First-principles data

crystal & space group & case & functional & remark & result & experiment \\
\hline
LaAsTe & Pnma & - & r²SCAN & - & mass per unit volume 6.53 g cm⁻³; energy relative to competing phases -45 meV per atom; cohesive energy of the solid 4.53 eV per atom & - \\
SrYS2 & R-3m & compare: mixture & RPBE against the same mixture & - & RPBE energy relative to the mixture of competing phases 41 meV per atom & - \\
K3Ag3Bi2 & P-6m2 & - & r²SCAN & - & lattice parameter a 5.446 Å; c-axis length 9.867 Å; mass per unit volume 5.628 g cm⁻³; average nearest-neighbor distance 3.080 Å & - \\
CSiGe2 & P-4m2 & - & PBEsol & - & B_0 111 GPa & - \\
rocksalt MgS & Fm-3m & - & PBEsol & - & calculated minimum vertical band gap 3.709 eV & - \\
NaGaH4 & P3_121 & - & r²SCAN & - & shear elastic modulus 9 GPa; elastic modulus 22 GPa & - \\
antifluorite Li2Te & - & - & GW (G0W0 from LDA) & - & calculated VBM–CBM gap 3.6 eV & - \\
Mg3Ni2AuH3 & Pmmm & - & PBE & - & mass per unit volume 6.37 g cm⁻³; energy relative to competing phases 30 meV per atom; cohesive energy of the solid 2.94 eV per atom; DOS at the Fermi level 0.24 per eV per atom & - \\
ZrHf2N4 & Pm & - & r2SCAN+D3(BJ)-ATM & doubtful & directional harmonic mean hole mass ⟨1/m_h*⟩⁻¹ 2.720 m_0 & - \\
TaWMoAl & F-43m & - & EAM (force field) & - & minimum optical phonon frequency ω_min at the Γ point (imaginary modes negative) 148.6 cm^-1 & - \\
LiAgBr2 & P4/mmm & - & r2SCAN+rVV10 & - & mass per unit volume 5.05 g cm⁻³; cohesive energy of the solid 3.00 eV per atom & - \\
CsKLiGaF6 & F-43m & - & PBEsol & - & high-frequency dielectric constant 2.35; lowest zone-center optical phonon frequency 93 cm^-1; ω_max(Γ) with LO–TO splitting 481 cm^-1; average polar-mode frequency ⟨ω⟩ 110 cm^-1 & - \\
LiSCN & Pnma & - & r2SCAN+rVV10 & - & mass per unit volume 1.85 g cm⁻³; energy relative to competing phases 118 meV per atom; cohesive energy of the solid 4.76 eV per atom & - \\
NbIr3 & Pm-3m & - & revPBE & - & minimum optical phonon frequency ω_min at the Γ point (imaginary modes negative) 131.6 cm^-1 & - \\
BaAg5 & P6/mmm & - & r²SCAN & - & mass per unit volume 8.25 g cm⁻³; energy relative to competing phases -10 meV per atom; cohesive energy of the solid 2.89 eV per atom; DOS at the Fermi level 0.55 per eV per atom & - \\
Ca4Mn2RuO9 & P1 & - & r2SCAN+U & - & mean atomic volume 12 Å3/atom & - \\
K2Te & Fm-3m & - & LDA & - & effective mass of electrons 0.28 m_0 & - \\
TiO2(B) & C2/m & (110) face, film thickness 3.6 Å & HSEsol & - & calculated minimum vertical band gap 4.749 eV & bulk TiO2 (anatase, I41/amd): smallest direct gap = 3.98 eV (experiment quoted from earlier work) \\
MgAuSn & P63mc & on the lattice of YAuSn & PBEsol & - & calculated VBM–CBM gap 0.0 eV & - \\
CaY4Si3 & P-31m & - & r²SCAN & - & magnetic moment 0.0 μB per atom & - \\
Ti3Sn2B4 & P-6m2 & - & PBE & - & mass per unit volume 6.08 g cm⁻³; energy relative to competing phases 55 meV per atom; cohesive energy of the solid 5.98 eV per atom; DOS at the Fermi level 0.25 per eV per atom & - \\
KBi2FeO6 & R3 & - & r²SCAN & - & enthalpy of formation -1.3 eV per atom & - \\
Co2(AsO4)(OH) & Pnnm & - & r2SCAN+U & - & maximal altermagnetic spin-splitting energy 0.07 eV; mean altermagnetic band splitting 0.008 eV; E(lowest non-altermagnetic order) − E(lowest altermagnetic order) 1.4 meV per magnetic atom & - \\
K2PtBr4 & P4/mmm & -1% biaxial strain in the (001) plane & HSE06@PBE & - & calculated VBM–CBM gap 2.7 eV & - \\